Simulation summary

## TlSe-type InGaTe2, +1% uniaxial strain along [100]
r²SCAN results
lattice parameter c: 6.775 Å
calculated density: 5.879 g/cc
avg. NN distance rNN: 2.837 Å
shortest bond length from Te to its first coordination sphere: 2.653 Å
d_max from Te to its first coordination shell: 2.653 Å
strain averaged over the two transverse directions: -0.251 %

## In2SiGeS6 (space group No. 8)
rVV10 results
remark: doubtful
lattice parameter c: 10.39 Å

## Pb2SeBr2 (space group No. 166), -3.6% uniaxial strain along [1-100]
r2SCAN+rVV10 results
lattice parameter c: 30.05 Å
calculated density: 6.724 g/cc
avg. NN distance rNN: 3.033 Å
shortest bond length from Se to its first coordination sphere: 3.055 Å
d_max from Se to its first coordination shell: 3.087 Å
strain averaged over the two transverse directions: 1.246 %

## AlB2-type HfB2 (space group P6/mmm), +0.75% biaxial strain in the (10-10) plane
r²SCAN results
lattice parameter c: 3.507 Å
calculated density: 11.07 g/cc
avg. NN distance rNN: 2.043 Å
shortest bond length from Hf to its first coordination sphere: 2.518 Å
d_max from Hf to its first coordination shell: 2.527 Å
relative change in the (10-10) interplanar spacing: -0.216 %
expt.: unstrained HfB2 (AlB2 type, P6/mmm): density = 11.2 g/cm³ (X-ray density); unstrained HfB2 (P6/mmm): a = 3.14, c = 3.48 Å (powder)

## KGeF3 (space group No. 11)
r²SCAN results
remark: doubtful: two programs disagree under PBEsol
lattice parameter c: 7.239 Å

## Fe5Co2Pt2Ni (space group No. 99), -1.2% biaxial strain in the (100) plane
GGA-PBEsol results
lattice parameter c: 16.39 Å
calculated density: 11.91 g/cc
avg. NN distance rNN: 2.483 Å
shortest bond length from Ni to its first coordination sphere: 2.440 Å
d_max from Ni to its first coordination shell: 2.714 Å
relative change in the (100) interplanar spacing: 1.153 %

## Pb2SnSe2Te (space group P-3m1), +3% biaxial strain in the (10-10) plane
r²SCAN results
lattice parameter c: 11.14 Å
calculated density: 7.205 g/cc
avg. NN distance rNN: 3.099 Å
shortest bond length from Te to its first coordination sphere: 3.261 Å
d_max from Te to its first coordination shell: 3.274 Å
relative change in the (10-10) interplanar spacing: -2.571 %

## gallium(II) sulfide (space group No. 166), -2% uniaxial strain along [11-20]
r2SCAN+D3(BJ) results
lattice parameter c: 23.25 Å
calculated density: 3.977 g/cc
avg. NN distance rNN: 2.316 Å
shortest bond length from S to its first coordination sphere: 2.316 Å
d_max from S to its first coordination shell: 2.330 Å
strain averaged over the two transverse directions: 0.407 %
expt.: unstrained GaS (3-layer polytype, R-3m): a = 3.605, c = 23.45 Å (powder X-ray diffraction); unstrained GaS (P63/mmc): density = 3.86 g/cm³ (298 K)